Computed values

Within r²SCAN, the strontium copper germanide Sr₂CuGe (R3m) (remark: doubtful: differences from other cells or methods may come from unequal k-meshes, smearings or other settings) is found to have a shear modulus (Hill average) of 9.55 GPa, a Young's modulus (Hill average) of 24.99 GPa, an elastic constant C11 of 53.19 GPa, an elastic constant C12 of 4.18 GPa, an elastic constant C13 of 15.78 GPa and an elastic constant C33 of 24.52 GPa.

Na2NiO2 (Cmc21) (at 600 K) was studied in r²SCAN+U, where its frequency below which heat is carried in 100 nm grains (50%) equals 121 cm-1 and its frequency below which heat is carried in 100 nm grains (90%) equals 302 cm-1.

Within r²SCAN+U, BaMo₄O₈(PO₄)₂ (I-42m) is found to have a volume of 13.7 Å³ per atom. As measured, it has a volume of 13.55 Å³/atom (diffraction).

Within r²SCAN with HSE06 band edges, a HfN contact to AlGaAs₂(110) (remark: this method failed a lab check: a barrier's change between two contacts on one III–V crystal; this method failed a lab check: a barrier's change between two nitrides or other such compounds on Si or Ge) is found to have an electron barrier of 0.88 eV and a hole barrier of 0.86 eV.